Calculations on Ni3Zn [I4/mmm] with r²SCAN yield a ρ of 9.09 g/cm3, an energy above the convex hull of competing phases of 20 meV atom⁻¹, a cohesive energy of 3.96 eV per atom and a Fermi-level density of states of 0.78 per eV per atom.
Calculations on L12 AlCu<sub>3</sub> with PET-OMAD-S (machine-learned potential) yield a cell volume per atom of 12.0 Å3/atom.
Calculations on Be(BF<sub>4</sub>)F [No. 24] with r2SCAN, of the electrons alone, at long wavelengths yield a n<sub>max</sub> − n<sub>min</sub> of 0.001 and a refractive index (RI) of 1.293.
With r²SCAN, we obtain for Ca<sub>2</sub>MgZn<sub>2</sub> [No. 127] an enthalpy of formation of -0.20 eV per atom.
Calculations on cubic ReO3 [Pm-3m] (-1.2% biaxial strain in the (001) plane) with PET-OMat-S (machine-learned potential) yield a cell volume per atom of 13.3 Å3/atom. When unstrained ReO3 (Pm-3m) is measured, the volume is 13.02 Å³/atom (diffraction).
With GGA-PBEsol, we obtain for GeSi7 [P-43m] a cell volume per atom of 20.7 Å3/atom.
With GGA-PBE, we obtain for K<sub>2</sub>HfTe<sub>3</sub> [No. 12] a magnetization M of 0.00 μB per atom.
With MACE-MPA-0+D3(BJ) (machine-learned potential), we obtain for a sheet of beta-GaS [P63/mmc] (4 layers) a cleaving energy of 0.33 J m-2.
With AM05, we obtain for Hf (hafnium) [No. 191] a DOS within ~0.2 eV of E<sub>F</sub> of 0.810 states/eV per atom, a mean carrier speed at the Fermi energy of 3.665 10⁵ m/s, a VRH shear modulus G of 65.87 GPa, an aggregate Young's modulus Y (VRH) of 166.0 GPa, an elastic stiffness c11 of 211.6 GPa and an elastic stiffness c12 of 80.20 GPa. When Hf (hcp, P63/mmc) is measured, the shear modulus is 56 GPa. When Hf (hexagonal, P63/mmc) is measured, the Young's modulus is 138 GPa (298 K).
Calculations on NaEuIrH<sub>6</sub> [No. 216] with r²SCAN yield a cell volume per atom of 11.1 Å3/atom.
With GGA-PBE, we obtain for Sn3V3P8 [P-6] (at 1 GPa) a computed band gap E<sub>g</sub> of 0.00 eV.
Calculations on Y2Rh4TlPb [R-3m] with r²SCAN yield an enthalpy of formation of -0.59 eV per atom.